We ran r²SCAN+D4 on fergusonite SmNbO₄ (remark: 4f levels left out) and found that its computed band gap is 4.19 eV. Measurements on SmNbO4 (C2/c) find a band gap of 4.95 eV (monoclinic fergusonite, powder, UV-vis diffuse reflectance).
We ran HSE06 hybrid DFT on SrSO4 in P6422 and found that its computed band gap is 7.29 eV.
When tetragonal CuHg₂AlS₄ (copper mercury aluminum sulfide) in #121 is calculated with DD-RSH-CAM with spin-orbit coupling, the computed band gap is 1.80 eV.
When monoclinic SbClF₃ in #6 is calculated with r²SCAN+rVV10, the computed band gap is 3.25 eV.
We ran HSE06 hybrid DFT on the (112̄0) facet of rhombohedral ZrTiC₂ (zirconium titanium carbide) in #166 (4.8-Å-thick slab) and found that its computed band gap is 0.00 eV.
When rhombohedral Mg₄CdS₅ (magnesium cadmium sulfide) in #160 (lattice parameters set to Mg₄CdSe₅ values) is calculated with PBE0+SOC, the computed band gap is 3.54 eV.
We ran HSE06 hybrid DFT on monoclinic Na₃Cd₂CoO₆ (sodium cadmium cobalt oxide) in #12 and found that its computed band gap is 0.55 eV.
When orthorhombic NiPt₄Ga intermetallic in #65 is calculated with r2SCAN meta-GGA, the computed band gap is 0.00 eV.
When KTe in Pbam is calculated with DD-PBE0, the computed band gap is 1.66 eV.
When orthorhombic Al₂CO in #33 is calculated with HSE06 hybrid DFT, the computed band gap is 3.93 eV.
When Rb3Ca(PO4)2 in C2/m is calculated with HSE06 hybrid DFT, the computed band gap is 0.70 eV.
We ran DFT (PBEsol) on Mo4Pd3Pt in Fmm2 and found that its computed band gap is 0.00 eV.
When Pb2CGe in R3m is calculated with r2SCAN meta-GGA, the computed band gap is 0.00 eV.
We ran HSE06 hybrid DFT on cubic Cu₆GaO₈Br in #225 and found that its computed band gap is 0.57 eV.
We ran HSE06 hybrid DFT on triclinic LiCr₂TiO₆ (lithium chromium titanium oxide) in #1 and found that its computed band gap is 1.89 eV.
When monoclinic C₇H₅BrN₂ in #14 is calculated with HSE06 hybrid DFT, the computed band gap is 3.98 eV.
When triclinic Sn₄MoO₁₁ (tin molybdenum oxide) in #2 is calculated with r2SCAN meta-GGA, the computed band gap is 2.26 eV.
We ran MS-PBEl on the (110) facet of orthorhombic Ni₃AsS in #26 (9.5-Å-thick slab) and found that its computed band gap is 0.00 eV.
We ran HSE06 hybrid DFT on hexagonal CaMg₂(SO₄)₃ in #176 and found that its computed band gap is 7.84 eV.
When monoclinic Sr₂Cu₂US₅ (strontium copper uranium sulfide) in #12 is calculated with HSE06 hybrid DFT, the computed band gap is 1.67 eV.
We ran HSE06 hybrid DFT on orthorhombic Cs₂AgVTe₄ (cesium silver vanadium telluride) in #70 and found that its computed band gap is 1.14 eV.
We ran r2SCAN meta-GGA on Ca2CoAgN in P4/mmm and found that its computed band gap is 0.00 eV.
We ran DD-r²SCANH with spin-orbit coupling on Pb2ZrTiO6 in P4mm and found that its computed band gap is 3.69 eV.
When cubic ScRu₂In intermetallic in #225 is calculated with HSE06 hybrid DFT, the computed band gap is 0.00 eV.
We ran TASK on rhombohedral Ba₂AuSb (barium gold antimonide) in #166 and found that its computed band gap is 1.47 eV.
We ran r2SCAN meta-GGA on monoclinic Na₃YIn₂O₆ (sodium yttrium indium oxide) in #12 and found that its computed band gap is 3.18 eV.
When tetragonal WOCl₄ in #79 (biaxially strained by +0.5% in the (001) plane) is calculated with SOGGA, the computed band gap is 1.89 eV.
We ran r2SCAN meta-GGA on tetragonal ScPd₅B (scandium palladium boride) in #123 and found that its computed band gap is 0.00 eV.
When orthorhombic In₂CuMnS₄ (indium copper manganese sulfide) in #25 is calculated with HSE06 hybrid DFT, the computed band gap is 0.00 eV.
We ran r2SCAN meta-GGA on the (100) facet of monoclinic Ga₇Al₃ intermetallic in #12 (22.2-Å-thick slab) and found that its computed band gap is 0.00 eV.
We ran PBEsol0 on monoclinic AgCdGaTe₃ (silver cadmium gallium telluride) in #8 (ordering with Cm symmetry, 57% of pairs unlike) and found that its computed band gap is 1.30 eV.
We ran r²SCAN+rVV10 on Rb3Ce3HfS8 in R-3m and found that its computed band gap is 0.54 eV.